| Formula | Space group | System | Functional | Remark | Result | experimental value |
|---|---|---|---|---|---|---|
| Sc₅Mg₂Rh₂Cu | P4/mbm | - | r2SCAN | - | field gradient Vzz (Mg) -0.41 ×10²¹ V/m²; field gradient's asymmetry (Mg) 0.30; quadrupole coupling size (Mg) 1.97 MHz; highest NQR line (Mg) 0.581 MHz; field gradient Vzz (Rh) -6.09 ×10²¹ V/m²; field gradient's asymmetry (Rh) 0.94 | - |
| GdScO3 | Pnma | (121) surface, ending in O over 2 O, O and O, from the bulk band edges | r2SCAN | - | surface electron affinity 2.08 eV | - |
| ScNi₆P₄ | P6̄m2 | - | r2SCAN | - | plasma energy 3.3 eV; root mean square Fermi speed 0.37 ×10⁶ m/s; states of both spins at Fermi level 0.36 per eV per atom; electron phonon coupling lambda 0.32; transport electron phonon coupling 0.34; phonon energy below which half of the transport coupling lies 19 meV | - |
| Mg₂LiNi | P4/mmm | cell parameters taken from Mg₂PdNi | TPSS | doubtful | mean Fermi velocity 6.278 10⁵ m/s | - |
| brizziite (sodium metaantimonate) | - | at a temperature of 600 K | r2SCAN | - | lattice thermal conductivity (a) 5.5 W/(m K); lattice thermal conductivity (b) 5.5 W/(m K); lattice thermal conductivity (c) 1.6 W/(m K) | - |
| Ba₃NiRuSbO₉ | P3̄m1 | - | HSE06 | - | theoretical least direct gap 2.67 eV | - |
| interface between amorphous LaPO₄ and 4H-SiC | - | - | r²SCAN with hybrid band edges | a learned potential made the glass | hole barrier 1.899 eV | - |
| germanium triphosphide(101̄1) slab | R3̄m | top layer GeP, then 2 P | r2SCAN | - | work function 4.65 eV | - |
| 2H-PbI2 | P-3m1 | - | r²SCAN+rVV10 | without LO-TO splitting | highest zone-center phonon 114 cm-1 | PbI2 (P-3m1): highest zone-centre phonon 93.97 cm⁻¹ (film, Raman spectroscopy) |
| Cu3Si | Pmmn | - | r2SCAN | - | states at the Fermi level per eV per atom of its element (Cu 3d) 0.097; states at the Fermi level per eV per atom of its element (Si 3p) 0.41 | - |
| Pa-3 RuS2(100) on Pm-3m SrTiO3(110), fit 2 | - | - | r²SCAN+rVV10 | - | work of separation 1.12 J/m²; shortest distance across 2.10 Å; interface dipole 0.935 eV | - |
| Mg₃LiHg₂ | P4/mmm | - | OFR2 | - | density of states within about 0.2 eV of the Fermi level 0.257 states/eV per atom | - |